Q: What does r²SCAN+U give for Ni2ScRuO6 (space group R3)?
A: The calculated density is 5.70 g/cm3.

Task: estimate the VASP (LDA) result for a recoiling mercury atom in −1%-strained InAs.
Answer: threshold energy for atomic displacement 6.82 eV, minimum incident electron energy to displace an atom 437 keV, barrier to recombination 0.300 eV and Ω_rel (pair) -17.7 Å³

Task: estimate the PBE+D3(BJ) result for diarsenic triselenide (space group P21/c, no. 14).
Answer: volume per atom 23.9 A^3/atom
In the lab, As2Se3 (P21/c) shows a volume of 25.62 Å³/atom (diffraction).

Task: estimate the r²SCAN+U result for AgVCl3 (space group R-3, no. 148).
Answer: volume per atom 22.2 A^3/atom

Task: estimate the r²SCAN result for NbW (space group Pm-3m) (1 + 1 superlattice).
Answer: electron-phonon coupling parameter 0.278 and electronic mean free path at T = 300 K 15.69 nm

Q: What does learned potential, on a structure that it relaxed and DFT didn't give for the WIr2(001) surface (space group Cmcm, no. 63)?
A: The N adsorption energy from a machine-learned potential (structure relaxed with the same potential) is -0.99 eV, the O adsorption energy from a machine-learned potential (structure relaxed with the same potential) is -0.38 eV and the E_ads(N) − E_ads(O) (MLIP relaxation and energies) is -0.61 eV.

Task: estimate the r²SCAN+rVV10 result for MgSnSeBr2 (space group Cmcm, no. 63).
Answer: E_form -1.18 eV/atom

Task: estimate the PBEsol result for Pd4HgIn3 (space group Im-3m, no. 229).
Answer: E_form -0.46 eV/atom

Task: estimate the WC result for dibarium nitride (space group R-3m, no. 166).
Answer: bulk resistivity × MFP, basal plane 21.24 10⁻¹⁶ Ω m² and ρ × λ parallel to the c axis 198.3 10⁻¹⁶ Ω m²

Q: What does r²SCAN give for Rh2CuAl (space group Pmm2, no. 25)?
A: The DOS within ~0.2 eV of E_F is 0.518 states/eV per atom, the average Fermi velocity is 4.798 10⁵ m/s, the Voigt–Reuss–Hill shear modulus is 86.09 GPa, the isotropic Young's modulus in the Voigt–Reuss–Hill (VRH) scheme is 227.2 GPa, the direction-averaged ω_p is 5.590 eV and the bulk resistivity × MFP, directional mean is 9.500 10⁻¹⁶ Ω m².

Q: What does PBE give for Li2O (space group Fm-3m)?
A: The calculated bandgap energy is 4.98 eV.
When it is measured, the band gap is 8.0 eV.

Q: What does PBEsol give for the NaNCO(11-20) surface (space group R3m, no. 160) (slab thickness = 5.2 Å)?
A: The VBM depth below vacuum is 5.98 eV.